Simulation summary

formula & space group & case & functional & result & lab value \\
\hline
tetragonal Hf₃Si₂ & P4/mbm & spin-orbit: if heavy & Eliashberg theory (on r²SCAN's linear response, with PBEsol's spin-orbit correction) & isotropic Eliashberg T_c 0.3 K; r2SCAN superconducting critical temperature from the anisotropic Eliashberg equations with any spin–orbit coupling (SOC) correction applied 0.4 K; electron-phonon coupling constant λ 0.39; α²F-weighted log-average phonon energy from r2SCAN, including any correction for SOC 17.6 meV; Sommerfeld coefficient γ (r2SCAN, SOC-corrected where applicable) 11.11 mJ/(mol K²); clean-limit London penetration depth (r2SCAN, with any spin-orbit correction) 68 nm & - \\
orthorhombic B₄CN₂ & Imma & - & isotropic Eliashberg theory in PBEsol & isotropic Eliashberg T_c 0.0 K & - \\
In3Se2S2 & C2/m & - & isotropic Eliashberg theory in r²SCAN & isotropic Eliashberg T_c 2.8 K & - \\
hexagonal HfRuP & P-62m & spin-orbit: if heavy & Eliashberg theory (on r²SCAN's linear response, with PBEsol's spin-orbit correction) & isotropic Eliashberg T_c 16.2 K; r2SCAN superconducting critical temperature from the anisotropic Eliashberg equations with any spin–orbit coupling (SOC) correction applied 17.6 K; electron-phonon coupling constant λ 1.51; α²F-weighted log-average phonon energy from r2SCAN, including any correction for SOC 12.8 meV; Sommerfeld coefficient γ (r2SCAN, SOC-corrected where applicable) 12.83 mJ/(mol K²); clean-limit London penetration depth (r2SCAN, with any spin-orbit correction) 104 nm & superconducting temperature 12.7 K (the upper end of a transition 1.6 K wide, by ac magnetic susceptibility, on a sintered polycrystal) \\
Ta9W & Cmmm & spin-orbit: if heavy & Eliashberg theory (on r²SCAN's linear response, with PBEsol's spin-orbit correction) & isotropic Eliashberg T_c 7.2 K; r2SCAN superconducting critical temperature from the anisotropic Eliashberg equations with any spin–orbit coupling (SOC) correction applied 7.4 K; electron-phonon coupling constant λ 0.92; α²F-weighted log-average phonon energy from r2SCAN, including any correction for SOC 12.4 meV; Sommerfeld coefficient γ (r2SCAN, SOC-corrected where applicable) 52.59 mJ/(mol K²); clean-limit London penetration depth (r2SCAN, with any spin-orbit correction) 38 nm & - \\
cubic Nb₄C₃N & Pm-3m & - & isotropic Eliashberg theory in PBEsol & isotropic Eliashberg T_c 19.5 K & - \\